With DFT (r2SCAN), we obtain for RhPdZn6 (Fmmm) a CIE L* of 85, a CIE 1976 a* coordinate of 1, a CIE b* of 8 and a colour coordinate C* (CIELAB) of 8.
With DFT (r2SCAN), we obtain for Cu2Zn3O4 (#7) a total magnetic moment per atom of 0.0 μB per atom.
With r²SCAN+rVV10 with HSE06 band edges, we obtain for an orthorhombic ZrPtGe(100)/orthorhombic CaZrO3(001) Schottky contact (remark: this method failed a lab check: a barrier's change between two metals on one substrate) an electron Schottky barrier of 0.964 eV and a hole Schottky barrier of 4.67 eV.
When CuF2 (P21/c) is measured, the volume is 11.45 Å³/atom (diffraction). With DFT (LDA), we obtain for monoclinic CuF2 (P21/c) a cell volume per atom of 11 Å³/atom.